Simulation summary

According to DFT-PBEsol, SnSi3 (space group P-4m2) has a bulk modulus B0 of 76 GPa.
At the DFT (LDA) level, AlB2-type vanadium diboride (under an applied pressure of 5 GPa) shows an atomic volume of 7.4 A^3/atom. Measurements on VB2 (P6/mmm) at ambient pressure find a volume of 7.82 Å³/atom (diffraction).
At the r²SCAN+rVV10 level, NaCaYSe3 (space group Imm2) shows an atomic volume of 25.1 A^3/atom.
At the isotropic Eliashberg theory in PBEsol level, RhPb2 (space group I4/mmm) shows a superconducting critical temperature Tc from the isotropic Eliashberg equations of 7.1 K. In the lab, RhPb2 (C16, I4/mcm) shows a superconducting temperature of 2.66 K.
At the SevenNet-0 (machine-learned potential) level, Hf2CN (space group P4/mmm) shows a shear modulus (VRH average) of 129.8 GPa, a VRH Young's modulus of 333.0 GPa, a second-order elastic constant C11 of 413.4 GPa, a second-order elastic constant C12 of 207.5 GPa, a second-order elastic constant C13 of 137.6 GPa and a second-order elastic constant C33 of 510.2 GPa.
At the DFT (r2SCAN) level, α-ditantalum carbide (under an applied pressure of 9 GPa) (remark: doubtful) shows a Drude plasma energy ħω_p along the c axis of 4.182 eV.
At the DFT (LDA) level, NaCl-type lanthanum monoantimonide shows an avg. Fermi velocity vF of 5.967 10⁵ m/s.
At the DFT-PBEsol level, lanthanum yttriate (space group P3m1) shows a heat of formation of -3.53 eV/atom.
At the MS2 level, GeSi3 (space group P-4m2) (biaxially strained by +3.6% in the (110) plane) shows an atomic volume of 21.6 A^3/atom.
At the r²SCAN+D4 level, tungsten disulphide (space group P-6m2) shows an electron band mass of 0.58 m₀.
At the DFT (r2SCAN) level, Li7BaZn (space group Pmm2) shows a mass per unit volume of 1.88 g/cm³ and an E_coh of 1.63 eV/atom.
According to DFT-PBEsol, beryllium (space group P6_3/mmc) has an a-axis lattice constant of 2.253 angstrom, a cell length c of 3.564 angstrom, a mass per unit volume of 1.911 g/cm³, a mean nearest-neighbor separation of 2.206 angstrom, a shortest Be–neighbor distance in the first coordination shell of 2.206 angstrom and a longest Be bond length in the first coordination shell of 2.253 angstrom. Measurements on it find a = 2.285, c = 3.581 Å (hcp, 291 K) and a density of 1.85 g/cm³ (α).
At the DFT (r2SCAN) level, tetragonal zirconium oxide sulfide shows a heat of formation of -2.77 eV/atom.
At the DFT (r2SCAN) level, BaCaSn (space group Pnma) shows a heat of formation of -0.83 eV/atom.
According to DFT (r2SCAN), Mo2CSi (space group P-6m2) has a lowest zone-center optical phonon frequency (negative if imaginary) of 190.1 cm-1, an ab-plane electron-phonon resistivity at 300 K of 29.64 μΩ·cm, a c-axis ρe-ph at 300 K of 15.93 μΩ·cm, an electron-phonon coupling constant λ of 0.350 and an average distance an electron travels between collisions at 300 K of 6.956 nm.
According to DFT (r2SCAN), RhPtNiAl3 (space group P4mm) has a lowest zone-center optical phonon frequency (negative if imaginary) of 83.44 cm-1, an ab-plane electron-phonon resistivity at 300 K of 12.83 μΩ·cm, a c-axis ρe-ph at 300 K of 12.68 μΩ·cm, an electron-phonon coupling constant λ of 0.432 and an average distance an electron travels between collisions at 300 K of 16.32 nm.
According to DFT (LDA), the Ga3AlPAs3(11-20) surface (space group R3m) (4.0 Å thick layer) (remark: doubtful: it includes the strain energy of another functional's geometry) has a surface energy γ of 0.71 J m⁻².
At the r²SCAN+D4 level, (Se6)(NH3)2 (space group P-1) shows a mass per unit volume of 3.31 g/cm³ and a signed distance to the hull of all other phases (positive above) of 69 meV per atom.
According to DFT-PBEsol, cubic cadmium(II) fluoride (biaxially strained by +1.6% in the (001) plane) has a calculated Eg^dir of 3.283 eV. When unstrained CdF2 (Fm-3m) is measured, the smallest direct gap is 8.7 eV.
According to DFT (r2SCAN), caesium arsenide (space group P6_3/mmc) has a mass per unit volume of 4.03 g/cm³, a signed distance to the hull of all other phases (positive above) of 6 meV per atom and an E_coh of 1.64 eV/atom.
At the DFT (r2SCAN) level, ZrV2O6I2 (space group P-3m1) shows a magnetic moment per atom of 0.00 μB per atom.
At the DFT (r2SCAN) level, ZrMnIr2 (space group P4/mmm) shows a magnetic moment per atom of 0.00 μB per atom.
At the DFT-PBEsol level, wurtzite BeS (space group P63mc) (remark: without LO-TO splitting) shows a highest Γ-point phonon frequency of 610 cm-1.
According to GW (G0W0 from r²SCAN), double perovskite Ba2LuNbO6 has a calculated Eg of 4.87 eV.